infinite-layer NdNiO2 by r2SCAN+U => compression modulus 165 GPa
TiRuAl2 (space group F-43m), +0.75% biaxial strain in the (111) plane by HSE => calculated bandgap energy 0.79 eV
FeNiZn2 (space group P4/mmm, no. 123) by GGA-PBEsol => mean atomic volume 11.8 Å³ per atom
Sc4O4Se3 (space group Amm2, no. 38) by r²SCAN => mean atomic volume 15.3 Å³ per atom
Ra2BiAmO6 (space group C2/m) by r²SCAN => atomisation energy per atom 4.95 eV/atom, density 9.60 g/cm3, heat of formation with spin-orbit effects included -2.497 eV/atom
Zn2SnO4 (space group Cmmm), Cl on O's site, site 4g at 0.25 0 0, in the growth that favours it most by r2SCAN with HSE06 band edges (remark: further charges may be stable) => formation energy E_f of the defect with charge 0 for a Fermi level at the top of the valence band 1.60 eV
Ca3SbTe (space group Cmce) by r2SCAN+rVV10 => C11 49.9 GPa, C12 20.8 GPa, C13 28.0 GPa, C22 85.7 GPa, C23 18.8 GPa, C33 79.2 GPa
Li3FeN2 (lithium iron nitride) (space group Pmma, no. 51) by HSE => calculated bandgap energy 3.01 eV
HoPt7Sb2 (space group I4/mmm, no. 139) by r²SCAN => density 15.98 g/cm3, signed distance to the hull of all other phases (positive above) -9 meV/atom, Fermi-level density of states 0.27 per eV per atom
K2TlTeS (space group P21/m) by HSE => calculated bandgap energy 0.00 eV
CuZr2Sb3 (space group P-4m2, no. 115) by HSE => mean atomic volume 22.0 Å³ per atom [measured: volume = 22.51 Å³/atom (diffraction)]
Se (selenium) (space group C2/m, no. 12) by HSE06+D3(BJ) => calculated bandgap energy 0.77 eV [measured: Se (hexagonal tellurium structure): band gap = 1.8 eV (298 K)]
YPd14Sn (space group P4/mmm) by r²SCAN => interband part of Im ε(ω) at a photon energy of 0.5 eV 97, interband part of Im ε(ω) at a photon energy of 0.75 eV 64, interband part of Im ε(ω) at a photon energy of 1 eV 43, interband part of Im ε(ω) at a photon energy of 1.25 eV 34, interband part of Im ε(ω) at a photon energy of 1.5 eV 25, interband part of Im ε(ω) at a photon energy of 2 eV 17
(001) YCoSi2 surface (space group Cmcm, no. 63), nonmagnetic calculation by r²SCAN => workfunction 4.11 eV
Ti5In3 (space group Cmmm) by r²SCAN => shear modulus of elasticity 47.9 GPa, Young's modulus E 124 GPa, Poisson's ratio σ 0.29, density 6.40 g/cm3, B 101 GPa, universal elastic anisotropy index 2.3
Ga3Cd2 (space group R-3m, no. 166) by GGA-PBEsol => C11 63.66 GPa, C12 62.19 GPa, C13 48.11 GPa, C33 51.04 GPa, C44 5.87 GPa